Simulation summary

At the r2SCAN level, Ba2PtRhN2 [Pmmm] shows a Ba-5d N(EF) per eV per Ba atom of 0.19, a Pt-5d N(EF) per eV per Pt atom of 0.33, a Rh-4d N(EF) per eV per Rh atom of 0.48 and a N-2p N(EF) per eV per N atom of 0.29.
At the r2SCAN level, intermetallic Zr₃Rh₂PtZn₃ [No. 189] shows an interband ε2 at 0.5 eV of 117, an interband ε2 at 0.75 eV of 50, an interband ε2 at 1 eV of 40, an interband ε2 at 1.25 eV of 21, an interband ε2 at 1.5 eV of 23 and an interband ε2 at 2 eV of 21.
At the r2SCAN level, intermetallic ScPd₁₂In₃ [No. 123] shows an interband ε2 at 3 eV of 12 and an interband ε2 at 5 eV of 5.7.
At the r2SCAN level, Na1 Np1 O8 Te2 [No. 2] shows an E_hull of 82 meV/atom, a cohesive energy of 4.53 eV per atom, a density of 5.68 g/cc and a SOC-corrected formation energy of -1.822 eV per atom.
According to r2SCAN, Sc4Pt2Sn [P63/mmc] has a L* of 72, a CIELAB a* of -1, a colour coordinate b* of 9 and a metric chroma C*ab of 9.
According to PBEsol, As1 In6 P3 Sb2 [No. 12] has a formation enthalpy of 0.0 eV per atom.
According to r2SCAN, intermetallic ScAg₈Al₄ [No. 139] has an electronic density of states at the Fermi level N(EF) of 0.37 per eV per atom.
According to r2SCAN, Pb7 S5 Se2 [No. 160] has an electron effective mass of 0.65 m₀.
At the r²SCAN+U level, cesium copper tin fluoride (Cs₂Cu₃SnF₁₂) [No. 166] shows a n(Sn 5p) per atom summed over filled states of 0.7, a Sn 5p-band center vs. VBM (occupied states) of -4.43 eV, a n(F 2p) per atom summed over filled states of 5.7 and a F 2p-band center vs. VBM (occupied states) of -2.86 eV.
Experiment gives unstrained PdSn4 (Ccce) a volume of 23.55 Å³/atom (diffraction). At the MS1 level, PdSn4 [Ccce] (+3% uniaxial strain along [100]) (remark: doubtful: the cell may not be fully relaxed) shows a mean atomic volume of 24 Å^3/atom.
According to r2SCAN, Al(Ge)× in barium lanthanum aluminum germanide (BaLaAl₂Ge₂) [No. 164] (54 atoms per supercell, pure elements as reference) has a formation energy E_f of 0.7 eV.
At the PBEsol level, Mg3Cu4S5Se2 [R3m] shows a formation enthalpy of -0.6 eV per atom.
At the WC level, intermetallic Fe₂Al₃ [No. 164] shows a total magnetic moment per atom of 0.0 Bohr magnetons per atom.
According to linear response in r²SCAN, intermetallic Cs₂Ag [No. 11] (spin-orbit: if heavy) has an electron-phonon coupling strength from r²SCAN with any correction for spin-orbit interaction of 0.12.
According to PET-OMat-S (machine-learned potential), Mg4Pt3Cd [P4/mmm] has a formation enthalpy of -0.7 eV per atom.
At the HSE06 level, tantalum fluoride (TaF₅) [No. 15] shows a calculated band-gap energy of 7.3 eV.